DFT results

r2SCAN+rVV10 predicts that Cs2PbF6 [Fm-3m] has a volume per atom of 20.8 Å³/atom.

r2SCAN+U predicts that MoF$_3$ (molybdenum trifluoride) [R-3] has a volume per atom of 15.0 Å³/atom. Experiment gives MoF3 (Pm-3m) a volume of 14.81 Å³/atom (diffraction).

PBE predicts that ZnSe (zinc selenide) has a volume per atom of 23.7 Å³/atom. As measured, it has a volume of 22.76 Å³/atom (diffraction).

HSE06 predicts that AgTaS3 [Cmcm] has a volume per atom of 18.7 Å³/atom. Measurements on it find a volume of 18.39 Å³/atom (diffraction).

r2SCAN+D3 predicts that Rb3NbS4 [I-43m] has a volume per atom of 31.8 Å³/atom.

PET-MAD-S 1.6 (machine-learned potential) predicts that LiPbF$_3$ [Pm-3m] has a volume per atom of 11.6 Å³/atom.

r²SCAN gives rock-salt BaTe [Fm-3m] a volume per atom of 44.2 Å³/atom. Measurements on it find a volume of 42.62 Å³/atom (diffraction).

r²SCAN predicts that Sc$_2$IrCu [Fm-3m] has a volume per atom of 16.7 Å³/atom.

PET-OMAD-S (machine-learned potential) gives B2 ruthenium aluminide [Pm-3m] ((001)-plane biaxial strain: -1%) a volume per atom of 13.0 Å³/atom. In experiments on unstrained RuAl (Pm-3m), the volume is 13.39 Å³/atom (diffraction).

r²SCAN predicts that CsMnO$_4$ (cesium permanganate) [R3m] (non-spin-polarized) has a volume per atom of 21.4 Å³/atom. In the lab, CsMnO4 (Pnma) shows a volume of 19.32 Å³/atom (diffraction).

r2SCAN+U gives CrSbO$_4$ (chromium antimonate) [P-42$_1$m] a volume per atom of 10.8 Å³/atom.

PBEsol predicts that BeCdSSe [P3m1] has a volume per atom of 20.5 Å³/atom.

LDA gives CuAl$_3$ [P4/mmm] a volume per atom of 14.2 Å³/atom.

r²SCAN predicts that MgRhB$_4$ [Cmmm] has a volume per atom of 9.4 Å³/atom.

r2SCAN+rVV10 gives CsCr$_2$NS$_2$ [Pmm2] a volume per atom of 18.9 Å³/atom.

HSE06 predicts that V4HO5 [C2] has a volume per atom of 10.0 Å³/atom.

PBEsol predicts that L12 scandium trialuminide ((110)-plane biaxial strain: -4.5%) has a volume per atom of 15.8 Å³/atom.

r²SCAN predicts that tetragonal silicon disulfide [I-42d] ((001)-plane biaxial strain: -4.5%) has a volume per atom of 21.3 Å³/atom. As measured, unstrained SiS2 (I-42d) has a volume of 21.34 Å³/atom (diffraction).

r2SCAN+rVV10 gives Li$_2$In$_4$S$_5$ [P-3m1] a volume per atom of 23.7 Å³/atom.

r2SCAN+rVV10 predicts that LiF (lithium fluoride) [P6$_3$/mmc] has a volume per atom of 9.2 Å³/atom. Measurements on LiF (Fm-3m) find a volume of 8.17 Å³/atom (diffraction).

r2SCAN+rVV10 gives Lu$_2$AsO$_4$(N$_3$) [P-1] a volume per atom of 13.8 Å³/atom.

r²SCAN predicts that BaMg2Ag2 [I4/mmm] has a volume per atom of 26.6 Å³/atom.

PBE gives CaO (calcium oxide) a volume per atom of 14.2 Å³/atom. Measurements on it find a volume of 13.92 Å³/atom (298 K, diffraction).

r2SCAN+rVV10 predicts that AlSeI [Pmn2$_1$] has a volume per atom of 31.3 Å³/atom.